{"formula": "CdI2-type HfSe2", "case": "-0.5% uniaxial strain along [0001]", "xc": "r²SCAN+D3(BJ)", "remark": "without LO-TO splitting", "highest optical phonon frequency at Γ [cm⁻¹]": 223}
{"formula": "orthorhombic CsNbWO6", "sg": "#74", "xc": "DFT (r2SCAN)", "calculated E_g^dir [eV]": 3.38, "calculated band gap including spin-orbit coupling [eV]": 3.01, "experimental value": "CsNbWO6 (alloy, Fd-3m): band gap = 3.5 eV (diffuse reflectance)"}
{"formula": "trigonal La3Zn3SbSi2O14", "sg": "#150", "xc": "DFT (r2SCAN)", "max. electronic part of the linear EO coefficient r [pm/V]": 0.68}
{"formula": "orthorhombic Ag3AsS4", "sg": "#31", "case": "interstitial H, in the growth that favours it most", "xc": "r²SCAN with HSE06 band edges", "formation energy for E_F in the middle of the band gap [eV]": 1.08}